First-principles data

| Formula | Symmetry | Case | Functional | Atomic volume [A^3/atom] | experimental value |
|---|---|---|---|---|---|
| monoclinic MnAlB | C2/m, #12 | +1.2% equibiaxial strain in (001) | GGA-PBEsol | 10.4 | - |
| hexagonal ZrPtP | P-6m2, #187 | - | r²SCAN | 17.0 | - |
| Ca6ZrSe8 | Fm-3m | at 4 GPa | DFT-LDA | 23.7 | - |
| Li2SiO3 | Cmc21 | - | rigid-ion Morse (force field) | 10.0 | volume = 9.83 Å³/atom (298 K, diffraction) |